{"formula": "ordered Ta0.5Nb0.5Ir3", "sg": "#225", "xc": "derived from the RPA on the volume (on r2SCAN's orbitals)", "theoretical density from the RPA equilibrium volume [g/cm³]": 20.03}
{"formula": "Ca3Pd7B2", "sg": "#166", "xc": "r2SCAN", "ωp [eV]": 3.01, "root mean square (RMS) electron velocity on the Fermi surface [×10⁵ m/s]": 5.53, "ρ0λ product [×10⁻¹⁶ Ω m²]": 32.0, "ħω_p,min [eV]": 2.44, "ħω_p (max) [eV]": 3.90, "best-axis ρλ [×10⁻¹⁶ Ω m²]": 21.0}
{"formula": "MoFe4Pt", "sg": "#216", "xc": "r2SCAN", "reflectivity (450 nm) [%]": 58, "reflectivity (550 nm) [%]": 59, "reflectivity (633 nm) [%]": 59, "reflectivity (650 nm) [%]": 59}
{"formula": "Ti2TaC3", "sg": "Pnma", "xc": "r2SCAN", "density of states at the Fermi level with spin-orbit coupling [per eV per atom]": 0.25, "atomisation energy per atom including spin-orbit effects [eV per atom]": 7.56}
{"formula": "C8H18Cl2N2O2Zn", "sg": "#2", "xc": "r2SCAN+rVV10", "bulk modulus B [GPa]": 14}
{"formula": "Ba2MnZrO6", "sg": "#225", "case": "at 300 K", "xc": "r2SCAN+U", "median mean free path of heat-carrying phonons [nm]": 78, "median heat-carrier speed [km/s]": 3.4, "median lifetime of heat-carrying phonons [ps]": 19}
{"formula": "α-NaOH", "sg": "Cmcm", "case": "electrons", "xc": "r2SCAN + spin-orbit coupling", "thermoelectric power at 600 K and a carrier density of 1e+18 cm⁻³ [μV K⁻¹]": -496, "thermoelectric power at 600 K and a carrier density of 1e+19 cm⁻³ [μV K⁻¹]": -301, "thermoelectric power at 600 K and a carrier density of 1e+20 cm⁻³ [μV K⁻¹]": -126}
{"formula": "La2Mn2O3Se2", "sg": "#139", "xc": "WC", "remark": "not the ground state", "calculated Eg [eV]": 0.0, "measured": "optical gap 1.56 eV (single crystal, dark exciton)"}